Calculated properties

Crystal; Space group; System; Functional; Remark; Result; observed
triclinic C7H11NO4S; P-1, #2; -; r²SCAN+rVV10; -; "elastic modulus c11 19.8 GPa; elastic modulus c12 12.9 GPa; elastic modulus c13 5.9 GPa; elastic modulus c22 30.0 GPa; elastic modulus c23 9.7 GPa; elastic modulus c33 39.9 GPa"; -
NpAm4O10; I4/mmm; -; r2SCAN; -; "absolute local spin moment on Np including SOC 2.19 Bohr magnetons; absolute local spin moment on Am including SOC 4.70 Bohr magnetons; absolute local spin moment on O including SOC 0.11 Bohr magnetons; total spin magnetic moment with spin-orbit coupling 22.23 μB per formula unit"; -
chalcopyrite zinc tin arsenide; -; uniaxial [001] strain of -2.4%; GW (G₀W₀@HSE06); -; theoretical Eg 0.72 eV; unstrained ZnSnAs2 (I-42d): band gap 0.73 eV
BaSnS3; Pnma; S vacancy, site 4c at 0.34 0.25 0.5; r²SCAN+rVV10 with HSE06 band edges; -; "no. of unpaired electrons for defect charge +2 0.00; no. of unpaired electrons for defect charge +1 1; no. of unpaired electrons for defect charge 0 0.00"; -
ZrPdCu4; F-43m; -; r2SCAN; without LO-TO splitting; top zone-centre optical mode 342 cm⁻¹; -
monoclinic monocalcium aluminate (CaAl2O4); P2_1/m, #11; (001) biaxial strain, ε = +1.6%; rigid-ion Morse (force field); -; atomic volume 10.5 Å3/atom; unstrained CaAl2O4 (P21/c): volume 12.76 Å³/atom (diffraction)
Pd4CdSi3; Pmn21; (110) surface; r2SCAN; -; WF 4.68 eV; -
orthorhombic Cu4Ge2Sc3Si2; Immm, #71; -; r2SCAN; -; "real part of the dielectric function at 633 nm 10; dielectric loss factor ε″ at 633 nm wavelength 21"; -
hexagonal Ba2NbO6Rh; P6_3/mmc, #194; -; r2SCAN; -; "Ba RMS displacement per axis at 0 K 0.036 angstrom; Rh RMS displacement per axis at 0 K 0.029 angstrom; Nb RMS displacement per axis at 0 K 0.030 angstrom; O RMS displacement per axis at 0 K 0.057 angstrom"; -
monoclinic BiPPt4; C2/m, #12; -; r2SCAN; -; formation energy -0.28 eV/atom; -
orthorhombic Sc6Si2Sn; Immm, #71; -; r2SCAN; -; N(EF) including spin-orbit coupling 0.64 per eV per atom; -
hexagonal P2SiZr6; P-62m, #189; -; r2SCAN; -; "DOS near EF (about ±0.2 eV) 0.293 states/eV per atom; GH 80.34 GPa; modulus of elasticity (Hill average) 202.3 GPa; C11 245.9 GPa; C12 100.9 GPa; C13 84.61 GPa"; -
L12 Co3Ta; -; (001) biaxial strain, ε = +1.5%; r2SCAN; -; softest optical mode frequency at q = 0 (negative if unstable) 168.0 cm⁻¹; -
beta-zirconium nitride iodide; -; -; r²SCAN+rVV10; -; incompressibility 51 GPa; -
orthorhombic AgAu6Li; Cmmm, #65; -; HSE06; -; formation energy -0.18 eV/atom; -
tetragonal AuSe2Sn3; I4/mmm, #139; (001) surface, Se termination above Sn; r²SCAN+rVV10; -; WF 4.12 eV; -